DFT (PBE) gives ordered In0.5Al0.5P (space group P3m1) ((0001) biaxial strain, ε_∥ = +1.6%, ε_⊥ = 0) a calculated band gap of 1.5 eV. When In0.5Al0.5P (alloy, F-43m) is measured, the smallest direct gap is 2.69 eV (film, 5 K).
rev-vdW-DF2 gives Bi2IBr (space group C2/m) a density of 6.77 g/cm³ and an energy above competing phases of 22 meV/atom.
r²SCAN+rVV10 predicts that cesium iodate (space group Pmn21) has a volume of 20 Å³ per atom. When CsIO3 (R3m) is measured, the volume is 20.37 Å³/atom (296 K, diffraction).
DFT (PBEsol) gives alpha-calcium fluoride (at a pressure of 20 GPa) a lowest optical phonon at the zone centre (negative if imaginary) of 367.4 cm⁻¹, a mean lattice thermal conductivity at 300 K of 32.87 W/(m K) and a mean lattice thermal conductivity at 300 K with a single isotope of each element of 33.35 W/(m K). In experiments on CaF2 (Fm-3m) at ambient pressure, the thermal conductivity is 10 W/(m K) (300 K).